First-principles data

When cubic Cs2F6NNa [Fm-3m] (external pressure of 9 GPa) is calculated with rev-vdW-DF2, the hole effective mass (harmonic mean over directions) is 5.996 m₀.
We ran r²SCAN on orthorhombic Ba2Cu3In [Fmmm] and found that its volume is 27.8 A^3/atom.
We ran PBE on trigonal BaCu2GeS4 [P3_121] and found that its heat of formation is -0.83 eV/atom.
When interstitial As in As2Se3 [P-1] (in the growth that favours it most) is calculated with r2SCAN+rVV10 with HSE06 band edges, the E_f(q = +3, EF = E_VBM) is 1.27 eV, the E_f(q = +2, EF = E_VBM) is 1.19 eV, the E_f(q = +1, EF = E_VBM) is 0.71 eV, the E_f(q = 0, EF = E_VBM) is 1.56 eV and the E_f(q = -1, EF = E_VBM) is 2.51 eV.
We ran r2SCAN+rVV10 on SrLaAsTe [R3m] and found that its Bader volume averaged over Sr sites is 20.3 Å3, its Bader volume averaged over La sites is 23.5 Å3, its Bader volume averaged over As sites is 40.9 Å3 and its Bader volume averaged over Te sites is 47.5 Å3.
We ran r2SCAN+U on Ba2La2MnW2O12 [R-3m] and found that its electron occupation of the 3d subshell per manganese atom is 5.1, its manganese 3d band centre (filled states only, valence band top at zero) is -2.47 eV, its electron occupation of the 5d subshell per tungsten atom is 2.9, its tungsten 5d band centre (filled states only, valence band top at zero) is -6.18 eV, its electron occupation of the 2p subshell per oxygen atom is 4.9 and its oxygen 2p band centre (filled states only, valence band top at zero) is -4.19 eV.
When Cs2UO2Br4 [P21/c] is calculated with r2SCAN+rVV10, the volume is 32.8 A^3/atom. Measurements on Cs2UO2Br4 (P21/c) find a volume of 33.03 Å³/atom (100 K, diffraction).
When monoclinic AgB2F8Pd [C2/m] is calculated with r2SCAN shifted to the HSE06 gap, the refractive index at 589 nm in a direction 26° from the a axis is 1.42, the n (E ∥ b, λ = 589 nm) is 1.43 and the 589 nm refractive index for polarization 34° off the c-axis is 1.43.
We ran r2SCAN+rVV10 on cubic CdPo [F-43m] and found that its Raman shift of the strongest line is 124 cm^-1.
When tetragonal Ni4Pt4W [I4/mmm] is calculated with r²SCAN, the 450 nm reflectance is 69 %, the 550 nm reflectance is 69 %, the 633 nm reflectance is 68 % and the 650 nm reflectance is 68 %.
When TlMnScS3 [Cmcm] is calculated with r²SCAN, the energy above the convex hull is 43 meV per atom, the cohesive energy (E_coh) is 4.43 eV/atom, the crystal density is 4.84 g/cm³ and the DFT+SOC formation energy is -1.365 eV/atom.
When tetragonal Sc2Zn [I4/mmm] is calculated with vdW-DF-cx, the near-Fermi-level density of states (DOS, window half-width ≈ 0.2 eV) is 1.385 states/eV per atom and the average Fermi velocity is 1.849 10⁵ m/s.
When Ba3SiSe5 [Pnma] is calculated with r2SCAN+rVV10, the hole effective mass along the a axis is 0.75 m₀, the hole mass parallel to the c-axis is 3.7 m₀ and the effective mass of holes in the b direction is 8.5 m₀.
We ran MS0 on Mg3Au2Zn [P4/mmm] and found that its near-Fermi-level density of states (DOS, window half-width ≈ 0.4 eV) is 0.278 states/eV per atom.
We ran r²SCAN on Nb4RuPt3 [Pmmm] and found that its volume is 16.0 A^3/atom.
When cubic BrRhS [F-43m] is calculated with r2SCAN + spin-orbit coupling, the spin splitting of the valence band is 0.00 meV and the conduction-band spin splitting is 0.00 meV.
When triclinic C11H23Cl2NSi2Ti [P-1] is calculated with r2SCAN+rVV10, the energy above the convex hull is 78 meV per atom, the cohesive energy (E_coh) is 4.35 eV/atom and the crystal density is 1.44 g/cm³.
We ran r2SCAN+rVV10 on orthorhombic BaIn2S2Te2 [Cccm] and found that its conduction-band effective mass along a is 0.27 m₀, its conduction-band effective mass along c is 0.54 m₀ and its electron effective mass me* along the b direction is 1.2 m₀.
We ran r²SCAN on monoclinic O6PuRb2Tl3 [C2/m] and found that its energy above the convex hull is 25 meV per atom, its cohesive energy (E_coh) is 4.04 eV/atom, its crystal density is 7.64 g/cm³ and its DFT+SOC formation energy is -1.718 eV/atom.
When a HfSSe/PtS2 heterobilayer is calculated with r2SCAN+rVV10 with HSE06 band edges (remark: this method failed a lab check: barrier for holes), the valence-band edge of PtS2 above that of HfSSe is -0.690 eV.
We ran r²SCAN on orthorhombic AuCa2Ga3 [Pmm2] and found that its C11 is 49.2 GPa, its C12 is 40.9 GPa, its C13 is 34.1 GPa, its C22 is 131 GPa, its C23 is 42.7 GPa and its C33 is 147 GPa.
When scheelite-type CaO4W is calculated with the RPA on formation and cohesion (on r2SCAN's orbitals), the atomisation energy per atom within the random phase approximation (RPA) is 6.09 eV/atom and the RPA formation energy is -2.79 eV/atom. In experiments on it, the formation enthalpy is -1645.2 kJ/mol (single crystal, 298 K).
We ran r2SCAN+rVV10 on rhombohedral Ag6Cl12Pt [R-3] and found that its Fermi-level DOS including spin-orbit effects is 0.45 per eV per atom.
When Hg2ZnS3 [P212121] is calculated with r2SCAN+rVV10, the crystal density is 6.73 g/cm³, the energy relative to competing phases is 105 meV per atom and the cohesive energy (E_coh) is 2.45 eV/atom.
When monoclinic As4HfNi3PdZr2 [Pm] is calculated with r²SCAN, the distance between the nearest nickel and arsenic atoms is 2.39 Å, the distance between the nearest palladium and arsenic atoms is 2.46 Å, the distance between the nearest zirconium and arsenic atoms is 2.60 Å and the distance between the nearest hafnium and arsenic atoms is 2.71 Å.
We ran r2SCAN+U on monoclinic Ba4Co4La2O15Sr2 [Cc] and found that its heat of formation is -2.56 eV/atom.
We ran r2SCAN with HSE06 band edges on Sc replacing Zn (Sc(Zn)) in wurtzite OZn [P6_3mc] (remark: further charges may be stable) and found that its donor level (+/0) below Ec is 0.03 eV.
When monoclinic CoFeCm2O6 [P2_1/c] is calculated with r2SCAN+U, the Co local moment is -0.16 μ_B, the Fe local moment is -3.91 μ_B and the local magnetic moment on Cm is 6.38 μ_B.
When triclinic CuGd3O6 [P-1] is calculated with r2SCAN+U, the magnetization is 0.00 T and the min(E_non-FM) − EFM is -3 meV per magnetic atom.
When TiAl3-type Ga3Nb is calculated with r²SCAN, the partial DOS of Nb 4d states at EF per eV and Nb atom is 0.49, the partial DOS of Ga 4s states at EF per eV and Ga atom is 0.003 and the partial DOS of Ga 4p states at EF per eV and Ga atom is 0.026.
We ran r2SCAN+U on orthorhombic CoCu2LaO7Ra2 [Pmmm] and found that its abs(CQ) for Co is 126 MHz and its highest nuclear quadrupole resonance frequency of cobalt is 26.4 MHz.
When the AgTcO4(001)/cubic HfO2(110) heterojunction is calculated with r2SCAN+rVV10 with HSE06 band edges, the valence-band edge of AgTcO4 above that of HfO2 is -0.588 eV and the conduction-band edge of AgTcO4 above that of HfO2 is -3.50 eV.